Simulation summary

La2B4O9 (space group P-1), holes
functional: HSE06 + spin-orbit coupling
remark: The holes are so heavy that they may hop rather than move in bands, which the calculation assumes
Seebeck coefficient (1e+18 cm⁻³ doping, 300 K): 739 μV/K
Seebeck coefficient (1e+19 cm⁻³ doping, 300 K): 540 μV/K
Seebeck coefficient (1e+20 cm⁻³ doping, 300 K): 341 μV/K
Seebeck coefficient (1e+21 cm⁻³ doping, 300 K): 138 μV/K

Si(SO4)2 (space group C2/m), at 600 K
functional: r2SCAN+rVV10
phonon frequency below which 50% of the heat is carried for a grain size of 100 nm: 177 cm^-1
phonon frequency below which 90% of the heat is carried for a grain size of 100 nm: 385 cm^-1

ordered In0.2Al0.8P(100) surface (space group #82), 13.1 Å slab
functional: DFT-HSE06
surface ionisation energy: 5.45 eV

Ba4ZnSn (space group #15)
functional: DFT-r2SCAN
magnetic moment: 0.16 μB/atom

RbCaBiBr6 (space group P312)
functional: r2SCAN+rVV10
average Rb Bader charge: 0.86 e
average Ca Bader charge: 1.56 e
average Bi Bader charge: 1.55 e
average Br Bader charge: -0.66 e

C18H28N4O8 (space group #2)
functional: r2SCAN+rVV10
compression modulus: 11 GPa

ScVFe2C (space group #123)
functional: DFT-HSE06
remark: doubtful: it includes the strain energy of another functional's geometry
formation energy from the elements: 0.42 eV per atom

RbYPuCl6 (space group #163)
functional: r2SCAN+U
magnetization: 0.22 T

In3Bi (space group Immm)
functional: r2SCAN+rVV10
first-neighbor distance r(In–In): 3.30 angstrom
In–Bi nearest-neighbor distance: 3.31 angstrom

NiCuSn4 (space group P4/mmm)
functional: DFT-PBEsol
electronic density of states near the Fermi level (within about 0.2 eV): 0.362 states/eV per atom

CdHg3ZnSe5 (space group #44), at p = 8 GPa
functional: DFT-PBEsol
remark: without LO-TO splitting
highest Γ-point phonon frequency: 252 cm^-1

TlCr3Se5 (space group C2/m)
functional: DFT-r2SCAN
E_hull: 0.0 meV/atom
cohesive energy per atom: 3.61 eV per atom
density: 6.24 g/cm3
E_form (SOC): -0.790 eV per atom

amorphous Zr0.94Sc0.06O1.97
functional: r2SCAN+rVV10
remark: a learned potential made the glass
Cahill-Pohl minimum thermal conductivity at 300 K: 1.1 W/(m K)
Cahill–Pohl κ_min in the high-temperature limit: 1.3 W/(m K)
longitudinal speed of sound: 6.00 km s⁻¹
shear wave velocity: 3.09 km s⁻¹

ordered Cd0.5Zn0.5S (space group #115), S_Zn
functional: r2SCAN with HSE06 band edges
E(−/2−) - E_VBM: 1.83 eV
E_CBM - E(−/2−): 0.71 eV

Pnma GeSe(100) on F-43m ScPtSb(110)
functional: r2SCAN+rVV10 with HSE06 band edges
band offset VBM(GeSe) − VBM(ScPtSb): -0.855 eV
band offset CBM(GeSe) − CBM(ScPtSb): -0.301 eV

La4YN4 (space group #12)
functional: DFT-r2SCAN
compression modulus: 79 GPa

FeIrO4(100) surface (space group #109)
functional: DFT-r2SCAN
E_vac − E_F: 6.31 eV

C12H12N4O2S (space group #2)
functional: r2SCAN+rVV10
electron DOS mass m_de: 5.2 mₑ
electron effective density of states (Nc) at 300 K: 2.9e+20 cm⁻³
energy separation between the two lowest conduction bands: 0.01 eV
m_h*: 6.7 mₑ
hole DOS mass m_dh: 6.2 mₑ
effective valence band density of states (300 K): 3.8e+20 cm⁻³

Rb2NpI5Cl (space group I4mm)
functional: r2SCAN+U
Np–Cl nearest-neighbor distance: 2.57 angstrom
Np–I nearest-neighbor distance: 2.97 angstrom
Rb–I nearest-neighbor distance: 4.09 angstrom

NaMnAs2 (space group #139), at p = 1.5 GPa
functional: GAM
electronic density of states near the Fermi level (within about 0.2 eV): 0.422 states/eV per atom
largest local spin magnetic moment μ_spin: 3.209 μB

LiY2RuO6 (space group #12)
functional: PBEsol+DMFT
largest long-lived d-shell local moment in the paramagnetic state: 2.327 μB
max. d-shell μ_inst: 2.646 μB

V2WAl (space group #123)
functional: DFT-r2SCAN
plasma frequency: 2.72 eV
RMS Fermi velocity: 2.71 ×10⁵ m/s
interconnect figure of merit ρλ: 19.1 ×10⁻¹⁶ Ω m²
plasma frequency along the direction where it is lowest: 1.59 eV
max. plasma freq.: 3.13 eV
ρλ product along the best axis: 14.9 ×10⁻¹⁶ Ω m²

Cs2SrV4O12 (space group #123)
functional: DFT-r2SCAN
phonon free energy at 50 K: 66 meV/atom
phonon free energy at 100 K: 63 meV/atom
phonon free energy at 200 K: 48 meV/atom
phonon free energy at 298 K: 25 meV/atom
phonon free energy at 600 K: -81 meV/atom
phonon free energy at 1000 K: -276 meV/atom

AgCuIn2Te2Se2 (space group #5)
functional: r2SCAN + spin-orbit coupling
remark: The undoped crystal's own electrons and holes change the coefficient by 10 μV/K or more up to 10¹⁸ per cm³ at 300 K, up to 10¹⁹ at 600 K and up to 10²⁰ at 900 K, and the second set's often at heavier doping and lower temperature too. Those values, of which some even have their sign reversed, hang on the gap, and on giving electrons and holes the same relaxation time. r2SCAN usually makes a gap too narrow. HSE06 gives these bands a gap of 0.65 eV
equilibrium electron-hole pair density of the undoped crystal at 300 K: 9.3e+16 cm⁻³
equilibrium electron-hole pair density of the undoped crystal at 600 K: 1.4e+18 cm⁻³
equilibrium electron-hole pair density of the undoped crystal at 900 K: 5.1e+18 cm⁻³

Sr2CaPd7Pt2 (space group #166)
functional: DFT-r2SCAN
PDOS(E_F) of strontium 4d orbitals per eV per atom of Sr: 0.15
PDOS(E_F) of calcium 3d orbitals per eV per atom of Ca: 0.12
PDOS(E_F) of palladium 4d orbitals per eV per atom of Pd: 0.84
PDOS(E_F) of platinum 5d orbitals per eV per atom of Pt: 1.18

Amm2 BaTiO3(010) on I-43d Sc4C3(110)
functional: r2SCAN+rVV10
shortest interatomic distance across the interface: 1.92 angstrom

ScAlTeO6 (space group #163), calculated at 600 K
functional: DFT-r2SCAN
phonon frequency below which 50% of the heat is carried for a grain size of 100 nm: 116 cm^-1
phonon frequency below which 90% of the heat is carried for a grain size of 100 nm: 311 cm^-1

FeF3 (space group P42/mnm)
functional: r2SCAN+U
average volume per atom: 12.8 Å^3/atom
expt.: FeF3 (R-3c): volume = 12.98 Å³/atom (diffraction)

In2Ga3Bi (space group #12)
functional: DFT-r2SCAN
Re ε_r at 633 nm wavelength: -21
ε″(633 nm): 33

RbNiInCl6 (space group #149)
functional: r2SCAN+U+rVV10
electron effective mass: 28.00 mₑ

CdMoTeO6 (space group #113)
functional: r2SCAN+rVV10
calculated monolayer bandgap E_g: 3.59 eV
calculated minimum direct band gap of the monolayer: 3.69 eV
calculated monolayer bandgap with SOC: 3.57 eV

ordered Zn0.5Hg0.5Se (space group #156)
functional: PBEsol+U+D4
remark: without LO-TO splitting
highest Γ-point phonon frequency: 227 cm^-1